When hole-type charge carriers in PtK2 (Fm-3m) is calculated with r2SCAN with spin–orbit coupling (remark: The undoped crystal's own electrons and holes change the coefficient by 10 μV/K or more up to 10¹⁸ per cm³ at 600 K and up to 10²⁰ at 900 K, and the second set's often at heavier doping and lower temperature too. Those values, of which some even have their sign reversed, hang on the gap, and on giving electrons and holes the same relaxation time. HSE06 gives these bands a gap of 1.79 eV; The holes are so heavy that they may hop rather than move in bands, which the calculation assumes), the Seebeck coefficient at 300 K (doping 1e+18 per cm³) is 831 μV/K, the Seebeck coefficient at 300 K (doping 1e+19 per cm³) is 632 μV/K, the Seebeck coefficient at 300 K (doping 1e+20 per cm³) is 434 μV/K and the Seebeck coefficient at 300 K (doping 1e+21 per cm³) is 238 μV/K.
We ran r2SCAN+rVV10 with HSE06 band edges on the point defect Mg_Ga in Ga2GeTe (I-42d) (in the growth that favours it most) and found that its formation energy with Fermi level at valence band top (charge 0) is 1.67 eV and its formation energy with Fermi level at valence band top (charge -1) is 1.69 eV.
When Ca2PdSnO6 (P21/c) is calculated with r²SCAN, the energy above hull is 35 meV/atom, the cohesive energy is 4.92 eV/atom, the density is 5.60 g/cm³ and the formation energy with spin-orbit coupling is -2.061 eV/atom.
We ran HSE06 on RbKO6 (C2/m) and found that its calculated band gap is 0.00 eV.
When Sn2K2Se5 (C2/c) is calculated with r2SCAN+rVV10, the rms displacement along one axis at 0 K (K) is 0.070 Å, the rms displacement along one axis at 0 K (Sn) is 0.041 Å and the rms displacement along one axis at 0 K (Se) is 0.049 Å.
When amorphous Hf45Zr37Sc18 oxide is calculated with r²SCAN (remark: a learned potential made the glass), the static dielectric constant is 24.0.
When the point defect Cl_F in CaF2 (Fm-3m) (in the growth that favours it most) is calculated with r2SCAN with HSE06 band edges, the formation energy with Fermi level at valence band top (charge +1) is -0.08 eV.
We ran HSE06 on Ag3AsO4 (P-3m1) and found that its calculated band gap is 1.27 eV. In experiments on Ag3AsO4 (P-43n), the band gap is 1.6 eV (powder).